When Nd3Ni13B2 (No. 191) is calculated with r2SCAN, the cell volume per atom is 13.0 Å³/atom. Measurements on it find a volume of 13.14 Å³/atom (diffraction).
When CoNi2Zn (No. 65) is calculated with r2SCAN, the plasma frequency is 5.88 eV, the root mean square (RMS) electron velocity on the Fermi surface is 4.76 ×10⁵ m/s, the bulk resistivity × electron mean free path is 8.19 ×10⁻¹⁶ Ω m², the min. plasma freq. is 5.14 eV, the maximum plasma frequency is 6.40 eV and the best-axis ρλ is 6.57 ×10⁻¹⁶ Ω m².